Simulation summary

HfZrO in P3m1 by r²SCAN → 450 nm reflectance 47 %, 550 nm reflectance 51 %, 633 nm reflectance 52 %, 650 nm reflectance 52 %
In3O4 in R-3m by r²SCAN → ΔE_f -1.61 eV per atom
Zn₄SbSe₂Br in I4̄2m by r²SCAN → ΔE_f -0.60 eV per atom
Ba₂AuN in R3̄m, (112̄0)-oriented surface, 6.0 Å film by WC → calculated lowest direct bandgap 0.323 eV
KCaDyCl₆ in P3̄1c by r2SCAN+rVV10 → valence-band hole effective mass within the ab plane 16 m_0, hole mass parallel to the c-axis 2.1 m_0
orthorhombic lithium indium disulfide by r²SCAN → one-dimensional √⟨u²⟩ for Li at 0 K 9.2 pm, one-dimensional √⟨u²⟩ for Li at 300 K 14.4 pm, one-dimensional √⟨u²⟩ for S at 0 K 5.5 pm, one-dimensional √⟨u²⟩ for S at 300 K 11.3 pm, one-dimensional √⟨u²⟩ for In at 0 K 4.2 pm, one-dimensional √⟨u²⟩ for In at 300 K 11.2 pm
Cs₂TlInSb₂ in P1̄, no spin by r2SCAN+rVV10 → cell volume per atom 38.9 Å³/atom
NiCu₂Al₃ in Cmmm by r²SCAN → resistivity × MFP, worst axis 15.1 ×10⁻¹⁶ Ω m²
Zr3SiO8 in I-42m, Ni on Zr's site, site 4d at 0 0.5 0.25 by HSE06 (remark: further charges may be stable) → trap level E_t − E_v (+2/-1) 0.49 eV, trap depth E_c − E_t (+2/-1) 5.16 eV, trap level E_t − E_v (-1/-2) 1.61 eV, trap depth E_c − E_t (-1/-2) 4.05 eV, trap level E_t − E_v (-2/-3) 5.55 eV, trap depth E_c − E_t (-2/-3) 0.11 eV
Y₃Zn₈In in R3m by r²SCAN → cell volume per atom 18.6 Å³/atom
dysprosium sesquioxide in R3̄c by r²SCAN → shear elastic modulus 67.4 GPa, Young's modulus 176 GPa, Poisson's coefficient ν 0.31, theoretical density 8.55 g/cm^3, bulk modulus of elasticity 148 GPa, A^U 0.21 [measured: Dy2O3 (Ia-3): shear modulus = 65 GPa (ceramic, 298 K, extrapolated to zero porosity), Young's modulus = 186 GPa (powder, sonic resonance), Poisson's ratio = 0.313 (293 K), density = 8.1 g/cm³ (X-ray density); Dy2O3 (Mn2O3 type, Ia-3): bulk modulus = 150.62 GPa (polycrystal, 298 K, adiabatic, resonance)]
MgCl₂(0001) (P3̄m1) deposited on AgAlS₂(110) (I4̄2d) by r2SCAN+rVV10 → W_sep 0.155 J m-2, minimum interfacial distance 3.40 Å, dipole potential step across the interface -0.0430 eV